First-principles data

With r²SCAN, we obtain for YMnAsO6 (space group P312) a lead of parallel spins over the best other order of -4 meV per magnetic atom. Calculations on ordered Hf0.5Zr0.5O2 (space group P-1) with r²SCAN yield a mean electronic permittivity of 4.70, a mean static permittivity of 18.4, a mean polar phonon of 82 meV and a mean phonon of 46 meV. Experiment gives Hf0.5Zr0.5O2 (alloy, Pca21) a static permittivity of 33.66 (at 100 kHz, 12 nm ALD ferroelectric film between TiN electrodes, annealed at 500 °C, from butterfly-shaped voltage sweep, capacitance-voltage). With r2SCAN+rVV10, we obtain for the cubic ZnGa2O4(100)/cubic AgCl(100) interface a shortest distance across of 2.09 Å. Calculations on YAgSn2Se4 (space group P2/m) with HSE06 + SOC yield a undoped Seebeck coefficient with scattering by density of states (600 K) of -410 μV/K and a undoped Seebeck coefficient with scattering by density of states (900 K) of -137 μV/K. With HSE06, we obtain for Sc3Ga2Al2N7 (space group R3m) (+2.4% uniaxial strain along [11-20], other dimensions held) a calculated band gap of 1.8 eV. With r2SCAN+rVV10, we obtain for Ba2SnS4 (space group P21/c) an elastic constant (C46) of -1.7 GPa. Calculations on gamma-glycine (C2H5NO2) (at 4 GPa) with HSE06+D3 yield a calculated smallest direct gap of 6.895 eV and a hole mass (harmonic mean over directions) of 3.218 m_e. In experiments on C2H5NO2 (P31) at ambient pressure, the optical gap is 4.86 eV (UV-vis transmission). Calculations on tin at the bismuth position in tetragonal scheelite bismuth vanadium tetraoxide with r2SCAN with HSE06 band edges yield an emission width at 300 K (hole capture at charge -1) of 0.53 eV. Calculations on the cubic NaF(100)/orthorhombic AlInN2(010) [wurtzite (10-10)] interface with r2SCAN+rVV10 with HSE06 band edges yield a valence offset (film less substrate) of -4.21 eV and a conduction offset (film less substrate) of 2.11 eV. Calculations on YHfGe4 (space group Amm2) with r²SCAN yield a shear modulus of 66.9 GPa, a Young's modulus of 163 GPa, a Poisson ratio of 0.22, a density of 7.91 g/cm³, a hydrostatic bulk modulus of 96.0 GPa and a universal anisotropy index of 0.40. With r²SCAN, we obtain for Y2Cu7Al3 (space group P2/m) a plasma frequency of 4.79 eV, a rms Fermi velocity of 5.77 ×10⁵ m/s, a resistivity times mean free path of 13.2 ×10⁻¹⁶ Ω m², a lowest plasma frequency of 4.19 eV, a highest plasma frequency of 5.44 eV and a resistivity times mean free path along best axis of 10.3 ×10⁻¹⁶ Ω m². With r²SCAN, we obtain for SrZnIn2Sn (space group I4mm) an elastic constant (C11) of 63.9 GPa, an elastic constant (C12) of 42.0 GPa, an elastic constant (C13) of 28.6 GPa, an elastic constant (C33) of 90.8 GPa, an elastic constant (C44) of 21.0 GPa and an elastic constant (C66) of 20.1 GPa. Calculations on the hexagonal Co(0001)/rhombohedral LiCoO2(0001) interface with r2SCAN+rVV10 (remark: this method failed a lab check: work of separation) yield a work of separation of 0.83 J/m². With r²SCAN, we obtain for TiRhIr (space group P63/mmc) a field gradient Vzz (Ti) of 2.94 ×10²¹ V/m², a field gradient's asymmetry (Ti) of 0.00, a quadrupole coupling size (Ti) of 17.5 MHz, a highest NQR line (Ti) of 3.76 MHz, a field gradient Vzz (Rh) of 12.4 ×10²¹ V/m² and a field gradient's asymmetry (Rh) of 0.00. With r²SCAN, we obtain for SrRh2Zn2 (space group I4/mmm) a resistivity times mean free path along worst axis of 26.1 ×10⁻¹⁶ Ω m². Calculations on Cu2NiInS4 (space group I-42m) with r²SCAN yield a field gradient Vzz (Cu) of -0.79 ×10²¹ V/m², a field gradient's asymmetry (Cu) of 0.00, a quadrupole coupling size (Cu) of 4.21 MHz, a highest NQR line (Cu) of 2.10 MHz, a field gradient Vzz (Ni) of 1.50 ×10²¹ V/m² and a field gradient's asymmetry (Ni) of 0.00. Calculations on Ni9Ga2Ge (space group P4/mmm) with r²SCAN yield a net moment of 0.2 μB per atom. Calculations on byströmite (magnesium antimonate) with r2SCANh yield a calculated least direct gap of 3.16 eV, a calculated band gap with spin-orbit coupling of 3.17 eV, a density of 6.05 g/cm³ and an energy above competing phases of -142 meV/atom. When it is measured, the optical gap is 4.3 eV (powder, optical) and the density is 5.7 g/cm³ (bystromite). Calculations on tin at the arsenic position in Ba3As14 (space group P21/c) (site 4e at 0.34 0.72 0.72, in the growth that favours it most) with r2SCAN+rVV10 with HSE06 band edges (remark: further charges may be stable) yield a formation energy with Fermi level in mid gap of 0.45 eV. With r²SCAN, we obtain for Y4CuZn2Al (space group R-3m) a states at the Fermi level per eV per atom of its element (Y 4d) of 1.00, a states at the Fermi level per eV per atom of its element (Cu 3d) of 0.14, a states at the Fermi level per eV per atom of its element (Zn 3d) of 0.017 and a states at the Fermi level per eV per atom of its element (Al 3p) of 0.39. Calculations on orthorhombic MnAl6 with r²SCAN yield a percent change of axes for 1 percent of volume (a) of 0.29, a percent change of axes for 1 percent of volume (b) of 0.32 and a percent change of axes for 1 percent of volume (c) of 0.39. With r²SCAN, we obtain for a neutral Sn interstitial in Sn3Ge5Se3Te5 (space group Pm) (32-atom cell) a calculated gap between filled and empty levels of 0.000 eV. Calculations on Rb3La2CeO6 (space group C2/m) with r2SCAN+U yield an energy of formation of -2.9 eV per atom. With r²SCAN, we obtain for Rh4ZnSi2 (space group P4/mmm) a plasma frequency of 6.23 eV, a rms Fermi velocity of 8.06 ×10⁵ m/s, a resistivity times mean free path of 10.7 ×10⁻¹⁶ Ω m², a lowest plasma frequency of 6.05 eV, a highest plasma frequency of 6.31 eV and a resistivity times mean free path along best axis of 10.4 ×10⁻¹⁶ Ω m². Calculations on CaRh4As3 (space group P4/mmm) with r²SCAN yield a field gradient Vzz (Ca) of -1.21 ×10²¹ V/m², a field gradient's asymmetry (Ca) of 0.00, a quadrupole coupling size (Ca) of 1.20 MHz, a highest NQR line (Ca) of 0.256 MHz, a field gradient Vzz (Rh) of -0.40 ×10²¹ V/m² and a field gradient's asymmetry (Rh) of 0.81. With r²SCAN, we obtain for YRh5 (space group P6/mmm) a colour CIELAB (L*) of 85, a colour CIELAB (a*) of 1, a colour CIELAB (b*) of 1 and a colour CIELAB (C*) of 2. Calculations on CsLa3F10 (space group Fm-3m) with r²SCAN yield an elastic constant (C11) of 113 GPa, an elastic constant (C12) of 56.9 GPa and an elastic constant (C44) of 36.5 GPa. Calculations on alpha-B2O3 (space group P3121) with r²SCAN (remark: signs depend on the cell's orientation) yield a Pockels coefficient (r11) of 1.03 pm/V and a Pockels coefficient (r41) of -0.28 pm/V. With HSE06, we obtain for a hydrogen interstitial defect in Sr5Ga6O14 (space group P21/c) a transition level above valence band (+1/-1) of 3.81 eV and a transition level below conduction band (+1/-1) of 0.96 eV. With r2SCAN+rVV10, we obtain for Cu2CrS4 (space group I-42m) an energy above hull of 146 meV/atom, a cohesive energy of 3.91 eV/atom and a density of 3.77 g/cm³. With HSE06, we obtain for migration of the chromium interstitial in β-trisilicon tetranitride (charge state +2, unpaired electrons: 4) (remark: this method missed its lab check) a migration barrier (along [0 0 1]) of 0.36 eV. With r2SCAN+rVV10, we obtain for C10H8AgN2O10V4 (space group P-1) an energy of formation of -1.0 eV per atom.